First-principles data

Formula	Space group	Method	max. ΔG_pbx per Ni atom (pH 0, −0.2 to 0.2 V) [eV]
NiTeI	P42/mmc, tetragonal	derived from a Pourbaix diagram (r2SCAN, with tabulated energies of ions and oxides)	1.43